Simulation summary

1. LaNbO4 (I4_1/amd): r²SCAN density 4.96 g/cm³, energy above competing phases 77 meV/atom, cohesive energy 6.97 eV/atom [experiment: LaNbO4 (monoclinic, C2/c): density = 5.906 g/cm³ (powder, X-ray density, XRD unit cell)]
2. Ag3Pb2Si3P6 (I-43m), (100) face: r2SCAN+rVV10 (remark: may be polar) surface energy 1.0 J/m²
3. CoRu (Pmma): r²SCAN bulk modulus 249 GPa
4. CrP3O9 (P2_1/c): r2SCAN+U hole mass (along a) 4.3 m_e
5. P6/mmm YSi2(10-10) on Fm-3m NiO(100): r2SCAN+rVV10 with HSE06 band edges (remark: this method failed a lab check: a barrier's change between two metals on one substrate) electron barrier 1.86 eV, hole barrier 2.77 eV
6. Cs2Au3Sb4 (Fmmm): r2SCAN+rVV10 interband ε2 (0.5 eV) 3.8, interband ε2 (0.75 eV) 4.3, interband ε2 (1 eV) 8.8, interband ε2 (1.25 eV) 9.0, interband ε2 (1.5 eV) 7.6, interband ε2 (2 eV) 11
7. Sc2InGe2 (P4/mbm): r²SCAN interband ε2 (3 eV) 20, interband ε2 (5 eV) 8.5
8. rock-salt PuSb: r2SCAN+rVV10 volume 32 Å³ per atom [experiment: volume = 30.15 Å³/atom (diffraction)]
9. RhIr4 (R-3m): r²SCAN reflectance (450 nm) 77 %, reflectance (550 nm) 75 %, reflectance (633 nm) 76 %, reflectance (650 nm) 76 %
10. ordered Sb2Se1.5S1.5 (Pmc2_1), nickel-on-antimony substitution (NiSb), site 2b at 0.5 0.42 0.94, in the growth that favours it most: r2SCAN+rVV10 with HSE06 band edges formation energy with Fermi level at valence band top (charge +1) 0.86 eV, formation energy with Fermi level at valence band top (charge 0) 1.50 eV, formation energy with Fermi level at valence band top (charge -1) 1.78 eV, formation energy with Fermi level at valence band top (charge -2) 2.72 eV, formation energy with Fermi level at valence band top (charge -3) 3.97 eV
11. AgBi2F11 (Ibam): r²SCAN permittivity at 633 nm (ε1) 3.1, permittivity at 633 nm (ε2) 2.7
12. Zr3Ag2 (I4/mmm): r²SCAN net magnetic moment 0.0 μB per atom